First-principles data

tetragonal ZnCu2Ni (space group P4/mmm); PBEsol, at 300 K with vibrations; volume at 300 K with vibrations by PBEsol: 11.55 Å³ per atom; vs lab value: volume = 12.01 Å³/atom (diffraction)